First-principles data

CdS (space group Cmc2<sub>1</sub>, no. 36) was studied in PBEsol, where its direction-averaged CLTE at 300 K equals 3.158 ppm/°C, its average Grüneisen parameter at 300 K equals 0.375, its Cp (300 K) equals 46.36 J/(mol K) and its entropy at 298.15 K equals 73.06 J/(mol K). Measurements on CdS (P63mc) find a Grüneisen parameter of 0.61 (298 K) and a heat capacity of 47.3 J/(mol K) (298.15 K, evaluated compilation). Measurements on CdS (greenockite, P63mc) find a standard entropy of 70.3 J/(mol K). Measurements on CdS (phase not stated) find a linear thermal expansion coefficient of 4.2 10⁻⁶/K (polycrystal, 300 K, pressed).
D022 TiAl3 (space group I4/mmm) was studied in r2SCAN, where its entropy at 298.15 K equals 87.00 J/(mol K). In the lab, it shows a standard entropy of 94.6 J/(mol K) (γ, 298 K).
Within PBEsol+DMFT, the (100) surface of WCoNi2 (space group I4/mmm) (3.5 Å film) is found to have an electronic specific heat coefficient of 21.380 mJ/(mol K²).
Within r2SCAN, Ag<sub>3</sub>SF<sub>2</sub> (space group Immm, no. 71) is found to have an energy above hull (E<sub>hull</sub>) of 0.0 meV atom⁻¹, an atomisation energy per atom of 3.07 eV/atom, an electronic density of states at the Fermi level N(E<sub>F</sub>) of 0.30 per eV per atom, a bare Sommerfeld coefficient of 4.26 mJ/(mol K²) and a density of 6.85 g cm⁻³.
Within PBEsol+DMFT, Zr<sub>6</sub>NiGe<sub>2</sub> (space group P-62m, no. 189) is found to have an electronic specific heat coefficient of 22.671 mJ/(mol K²).
Within r2SCAN, AuBe5-type ZrCu<sub>5</sub> is found to have a C<sub>V</sub> at 50 K of 42.6 J/(mol K), a C<sub>V</sub> at 100 K of 96.6 J/(mol K), a C<sub>V</sub> at 200 K of 132.0 J/(mol K), a C<sub>V</sub> at 298 K of 141.0 J/(mol K), a C<sub>V</sub> at 600 K of 147.6 J/(mol K) and a C<sub>V</sub> at 1000 K of 148.8 J/(mol K).
Within PBEsol+DMFT, rutile VO2 (space group P42/mnm) is found to have an electronic specific heat coefficient of 21.348 mJ/(mol K²).
Ca<sub>8</sub>Ir<sub>2</sub>Au (space group Cm, no. 8) was studied in r2SCAN, where its energy above hull (E<sub>hull</sub>) equals 56 meV atom⁻¹, its atomisation energy per atom equals 3.48 eV/atom, its electronic density of states at the Fermi level N(E<sub>F</sub>) equals 0.43 per eV per atom, its bare Sommerfeld coefficient equals 11.2 mJ/(mol K²), its density equals 4.62 g cm⁻³ and its formation energy with SOC equals -0.343 eV/atom.
CoNiCuAl<sub>2</sub> (space group P3m1, no. 156) was studied in PBEsol+DMFT, where its electronic specific heat coefficient equals 9.395 mJ/(mol K²).
La<sub>2</sub>Pt<sub>4</sub>InAl<sub>3</sub> (space group P-4m2, no. 115) was studied in r2SCAN, where its energy above hull (E<sub>hull</sub>) equals 36 meV atom⁻¹, its atomisation energy per atom equals 5.50 eV/atom, its electronic density of states at the Fermi level N(E<sub>F</sub>) equals 0.67 per eV per atom, its bare Sommerfeld coefficient equals 15.8 mJ/(mol K²), its density equals 10.26 g cm⁻³ and its formation energy with SOC equals -1.103 eV/atom.
Within r2SCAN, ZrFeNi (space group Imma, no. 74) is found to have an energy above hull (E<sub>hull</sub>) of 79 meV atom⁻¹, an atomisation energy per atom of 5.25 eV/atom, an electronic density of states at the Fermi level N(E<sub>F</sub>) of 0.91 per eV per atom, a bare Sommerfeld coefficient of 6.42 mJ/(mol K²) and a density of 7.93 g cm⁻³.
SrHfTe3 (space group C2/m) was studied in r2SCAN+rVV10, where its 50 K vibrational entropy equals 43.0 J/(mol K), its 100 K vibrational entropy equals 102.5 J/(mol K), its 200 K vibrational entropy equals 180.5 J/(mol K), its 298 K vibrational entropy equals 228.5 J/(mol K), its 600 K vibrational entropy equals 314.5 J/(mol K) and its 1000 K vibrational entropy equals 378.0 J/(mol K).
Within r2SCAN, Pd<sub>3</sub>Cu<sub>12</sub>Au (space group P4/mmm, no. 123) is found to have an energy above hull (E<sub>hull</sub>) of 1 meV atom⁻¹, an atomisation energy per atom of 3.99 eV/atom, an electronic density of states at the Fermi level N(E<sub>F</sub>) of 0.32 per eV per atom, a bare Sommerfeld coefficient of 12.0 mJ/(mol K²), a density of 10.59 g cm⁻³ and a formation energy with SOC of -0.091 eV/atom.
Within r2SCAN, NaBa4Ru3O12 (space group P63mc) is found to have a C<sub>V</sub> at 50 K of 94 J/(mol K), a C<sub>V</sub> at 100 K of 204 J/(mol K), a C<sub>V</sub> at 200 K of 338 J/(mol K), a C<sub>V</sub> at 298 K of 404 J/(mol K), a C<sub>V</sub> at 600 K of 470 J/(mol K) and a C<sub>V</sub> at 1000 K of 488 J/(mol K).
Within r2SCAN, Cu<sub>3</sub>FeSe<sub>4</sub> (space group Pmn2<sub>1</sub>, no. 31) is found to have an energy above hull (E<sub>hull</sub>) of 31 meV atom⁻¹, an atomisation energy per atom of 3.57 eV/atom, an electronic density of states at the Fermi level N(E<sub>F</sub>) of 0.42 per eV per atom, a bare Sommerfeld coefficient of 7.92 mJ/(mol K²) and a density of 5.66 g cm⁻³.
Within r2SCAN, BaGd2O4 (space group Fd-3m) is found to have a 50 K vibrational entropy of 18.9 J/(mol K), a 100 K vibrational entropy of 56.7 J/(mol K), a 200 K vibrational entropy of 128.8 J/(mol K), a 298 K vibrational entropy of 184.8 J/(mol K), a 600 K vibrational entropy of 297.5 J/(mol K) and a 1000 K vibrational entropy of 384.3 J/(mol K).